Calculations on chalcopyrite TlCuS2 (I-42d) with r2SCAN yield a lightness in the CIE L*a*b* color space of 61, a CIELAB red-green coordinate a* of 3, a CIE b* of 10 and a CIELAB chroma of 11.
Calculations on intermetallic CaPd4In (F-43m) with r2SCAN yield a Pd 4d orbital occupancy per atom of 9.4, an occupied Pd 4d band centre relative to EF of -2.75 eV, an In 5s orbital occupancy per atom of 1.4, an occupied In 5s band centre relative to EF of -5.20 eV, an In 5p orbital occupancy per atom of 2.0 and an occupied In 5p band centre relative to EF of -3.19 eV.
Calculations on delta-TiH2 (Fm-3m) with r2SCAN yield a real part ε1 of the complex permittivity for 633 nm light of -2.7 and an Im(ε) at 633 nm of 18.
Calculations on β-InSe (P63/mmc) (-1% uniaxial strain along [1-100]) with rVV10 yield a lowest optical-branch frequency at the BZ center (negative for an imaginary mode) of 16.02 1/cm.
Calculations on intermetallic Ti2Ni9In (P4/mmm) with r2SCAN yield an In 5p orbital occupancy per atom of 2.5 and an occupied In 5p band centre relative to EF of -4.07 eV.
Calculations on osmium sesquisilicide (Pbcn) with optB86b-vdW yield a length of lattice vector a of 11.209 Å, a lattice parameter b of 9.006 Å and a lattice constant c of 5.612 Å. Measurements on it find a = 11.094, b = 8.927, c = 5.551 Å (diffraction, on the paper's own axes).
Calculations on the magnesium tin oxide MgSn3O4 (C2/m) with rVV10 yield a B0 of 34 GPa.
With r2SCAN+rVV10, we obtain for orthorhombic YSi(111) deposited on tetragonal BaTe2(100) (remark: this method failed a lab check: work of separation) a work of separation per unit area of 1.30 J m-2.
With r2SCAN, we obtain for the yttrium palladium telluride YPd5Te (P4/mmm) a formation energy per atom of -0.64 eV/atom.
With r2SCAN, we obtain for the potassium niobium telluride K3NbTe4 (I-43m) an Eg (r2SCAN, no SOC) of 1.19 eV.
Calculations on the hafnium zirconium cobalt antimonide HfZrCo2Sb2 (Pm) with r2SCAN yield a Sb 5s orbital occupancy per atom of 1.5, a band center ε_5s − E_VBM of occupied Sb states of -9.90 eV, a Sb 5p orbital occupancy per atom of 3.6 and a band center ε_5p − E_VBM of occupied Sb states of -3.38 eV.
With r2SCAN+rVV10, we obtain for the (111) rock-salt lead selenide surface (Fm-3m) (terminated by half a layer of Pb over Se) a surface relaxation Δz of the outer Pb atoms (relative to the slab center, outward positive) of -0.36 Å.
Calculations on intermetallic MnRhAu (P4/nmm) with rMS-RPBEl yield an electronic density of states near the Fermi level (within about 0.2 eV) of 0.590 states/eV per atom, a spin polarisation of the electronic states near the Fermi level of 20.30 % and a largest local spin magnetic moment μ_spin of 3.798 μ_B.
Calculations on intermetallic CuAu (Imma) with r2SCAN yield a formation energy per atom of -0.05 eV/atom. As measured, CuAu (phase not stated) has a formation enthalpy of -4.46 kcal/mol, or -0.0967 eV/atom (298.15 K).
With r2SCAN, we obtain for the barium copper beryllium fluoride BaCuBe2F8 (C2/m) a calculated energy band gap of 1.38 eV.
Calculations on BaTh(PO4)2 (C2/c) (T/K = 600) with r2SCAN yield a single-grain lattice thermal conductivity κl (a axis, 100 nm grain) of 0.69 W/(m K), a κL ∥ b (within one 100 nm grain) of 1.1 W/(m K) and a c-axis lattice thermal conductivity of a single 100 nm grain of 0.96 W/(m K).
With r2SCAN, we obtain for intermetallic Sr2Pt5Ga4 (Fmmm) a mean atomic volume of 19.6 Å³ per atom.
With AMSET without the carriers' screening of phonons (r2SCAN's bands fitted to HSE06's, with spin-orbit coupling), we obtain for FeSbSe (P2_1/c) a μe (AMSET, 600 K) of 8 cm²/Vs, a (S²σ)_max (n-type, T = 600 K, AMSET) of 56.9 μW/(cm K²), an n-type Seebeck coefficient S (10¹⁹ cm⁻³, 600 K, AMSET) of -619 μV/K, a peak n-type ZT at 600 K with an assumed lattice thermal conductivity of 1.71, an electron drift mobility along the second-best axis at T = 600 K from AMSET of 9 cm²/Vs and an intrinsic electron–polar-phonon scattering rate at 600 K of 73.2 per ps.
Calculations on a (101)-oriented surface of nickel germanide Ni3Ge (I4/mmm) (terminated by half a layer of Ge over Ni) with r2SCAN yield a work function φ of 4.80 eV.
With r2SCAN with HSE06 band edges, we obtain for Ba vacancy in Ba2MgMoO6 (Fm-3m) (in the growth that favours it most) (remark: further charges may be stable) a defect formation enthalpy with the Fermi energy at midgap of 2.76 eV.
Calculations on the niobium chromium phosphide NbCr2P (Cmcm) with r2SCAN yield a Fermi-level DOS projected onto Nb 4d orbitals (per eV per Nb atom) of 0.68, a Fermi-level DOS projected onto Cr 3d orbitals (per eV per Cr atom) of 0.65 and a Fermi-level DOS projected onto P 3p orbitals (per eV per P atom) of 0.063.
With r2SCAN+rVV10 shifted to the HSE06 gap, we obtain for C30H18N4 (P-1) a calculated energy difference ΔE (absorption onset minus band gap) of 0.01 eV, a direct absorption onset at α = 10 μm⁻¹ of 1.93 eV and an ideal solar cell efficiency for a 0.5 μm thick absorber with direct absorption only of 17.1 %.
Calculations on Mg on Ga's site in Ga5As3Se3 (Pmm2) (site 2g at 0 0.34 0.01, in the growth that favours it most) with r2SCAN+rVV10 with HSE06 band edges (remark: further charges may be stable) yield a defect formation enthalpy with the Fermi energy at midgap of 0.68 eV.
Calculations on Cu migration by the interstitial mechanism in SiGe (F-43m) (ordered zinc-blende, charge +1) with r2SCAN (remark: The lowest form's or the saddle's largest moves, in the smaller cell and then in HSE06, add up to over 0.8 Å, so HSE06's value is less sure) yield a 3D migration barrier of 0.18 eV.